Computed values

| compound | symmetry | system | method | remark | result |
|---|---|---|---|---|---|
| chalcopyrite AgGaS2 | - | electron carriers | HSE06+SOC | - | highest power factor over relaxation time (300 K) 1.8 ×10¹⁰ W/(m K² s); highest power factor over relaxation time (600 K) 4.8 ×10¹⁰ W/(m K² s); highest power factor over relaxation time (900 K) 8.6 ×10¹⁰ W/(m K² s) |
| monoclinic Sn3Ge3Si | Cm, #8 | - | DFT-r2SCAN | - | lattice constant a 14.11 Å; lattice constant b 4.260 Å; lattice constant c 12.82 Å; β of the conventional cell 95.98 ° |
| tetragonal Y2Sc2Si2N | I4/mmm, #139 | - | PET-OMat-S (machine-learned potential) | - | elastic constant C44 44.29 GPa; Poisson's ratio (Hill average) 0.238; longitudinal speed of sound in a polycrystal 6.533 km/s; transverse speed of sound in a polycrystal 3.832 km/s; elastic Debye temperature 467.5 K |
| rhombohedral Li4Dy3TmTe8 | R-3m, #166 | - | r2SCAN+rVV10 | - | electron mass (in the ab plane) 0.38 m_e; electron mass (along c) 0.52 m_e |
| B20 RuGe | P2_13, #198 | In_Ge | r2SCAN with HSE06 band edges | - | transition level above valence band (0/-1) 0.01 eV; transition level below conduction band (0/-1) 0.60 eV |
| Mg2RhIrSn4 | Amm2 | - | DFT-r2SCAN | - | elastic constant (C44) 33.4 GPa; elastic constant (C55) 40.6 GPa; elastic constant (C66) 75.9 GPa |
| AgFe(CO3)2 | R-3 | at 600 K | r2SCAN+U | - | median speed (heat carriers along the best direction) 2.0 km/s; median lifetime (heat carriers along the best direction) 2.2 ps |
| Mg2CdWO6 | R3 | - | a hybrid's calculation of manganese's light (HSE06 ΔSCF on r2SCAN+U's structure, scaled to measurement) | - | energy of Mn²⁺'s emission 1.616 eV |
| trigonal InVMo2O8 | P-3m1, #164 | - | r2SCAN+SOC | - | orbital moments (spins along a, V) -0.050 μB |
| tetragonal Ir5Au | P4/mmm, #123 | - | DFT-r2SCAN | - | volume 14.7 Å³ per atom |
| tetragonal Ti2FeGa2 | I4_1/amd, #141 | - | DFT-r2SCAN | - | electrons per atom (filled shells, Ga 4p) 2.5; band centre from the Fermi level (filled shells, Ga 4p) -2.97 eV |
| monoclinic Tl2Ac2PaS6 | C2/m, #12 | - | r2SCAN+rVV10 | - | electron density of states mass 2.6 m_e; effective density of conduction states at 300 K 1.1e+20 per cm³; distance to the next conduction band of its spin 0.00 eV; distance to the conduction bottom of the other spin 0.14 eV; hole mass 43 m_e; hole density of states mass 10 m_e |
| Ba2La2Se5 | Cmce | - | r2SCAN+rVV10 | - | vibrational free energy (50 K) 20 meV/atom; vibrational free energy (100 K) 13 meV/atom; vibrational free energy (200 K) -14 meV/atom; vibrational free energy (298 K) -53 meV/atom; vibrational free energy (600 K) -216 meV/atom; vibrational free energy (1000 K) -492 meV/atom |
| melt-quenched amorphous Hf0.47La0.32Zr0.21O1.84 | - | - | r2SCAN with HSE06's shift | a learned potential made the glass | calculated Tauc gap 5.359 eV; refractive index at 633 nm 2.087 |
| rhombohedral Ca2Pd3Al | R-3m, #166 | - | G₀W₀@r2SCAN | - | lifetime of electrons at 2 eV by G0W0 7.3 fs; inelastic mean free path of electrons at 2 eV by G0W0 2.7 nm; inelastic mean free path of electrons at 5 eV by G0W0 0.6 nm; lifetime of holes at 2 eV by G0W0 14.5 fs; inelastic mean free path of holes at 2 eV by G0W0 3.3 nm |
| trigonal W2CuCS2 | P3m1, #156 | - | DFT-PBEsol | - | lowest optical phonon at the zone centre (negative if imaginary) 79.95 cm⁻¹ |
| cubic In4GeS4 | Pa-3, #205 | N_Ge | the study of a defect (r2SCAN, along one configuration coordinate) | - | width of the defect's emission band at half its height, at 300 K 0.25 eV; defect's Huang-Rhys factor 5.7 |
| tetragonal La2Rh5Cu2In | P4/mbm, #127 | - | DFT-r2SCAN | - | volume 17.4 Å³ per atom |
| CuGaRhO4 | P4122 | at 300 K | DFT-r2SCAN | - | frequency below which heat is carried in 100 nm grains (50%) 69 cm-1; frequency below which heat is carried in 100 nm grains (90%) 189 cm-1 |
| tetragonal DyIrSi3 | I4mm, #107 | electron carriers | r2SCAN+SOC | The undoped crystal's own electrons and holes change the coefficient by 10 μV/K or more up to 10²¹ per cm³ at 300 K, up to 10²¹ at 600 K and up to 10²¹ at 900 K, and the second set's often at heavier doping and lower temperature too. Those values, of which some even have their sign reversed, hang on the overlap, and on giving electrons and holes the same relaxation time. In the DFT code and without spin-orbit coupling, HSE06 gives these bands no gap | Seebeck coefficient at 900 K (doping 1e+18 per cm³) 5 μV/K; Seebeck coefficient at 900 K (doping 1e+19 per cm³) 5 μV/K; Seebeck coefficient at 900 K (doping 1e+20 per cm³) 4 μV/K; Seebeck coefficient at 900 K (doping 1e+21 per cm³) 3 μV/K |
| tetragonal Y4Ga2Te | I-42d, #122 | - | DFT-r2SCAN | - | states at the Fermi level 0.18 per eV per atom |
| triclinic U2Np3O10 | P-1, #2 | - | DFT-HSE06 | - | sizes of the largest moments within atomic spheres (Np) 2.67 μB; sizes of the largest moments within atomic spheres (U) 1.70 μB |
| ML PtTe2 in contact with Re(0001) | - | - | r2SCAN+rVV10 | - | unrelaxed work of separation 1.713 J/m²; spacing 2.55 Å; work function of the contact 5.121 eV; change of vacuum level on adding the sheet -0.486 eV |
| orthorhombic Ba4Ir | Cmmm, #65 | - | r2SCAN+rVV10 | - | calculated band gap 0.00 eV |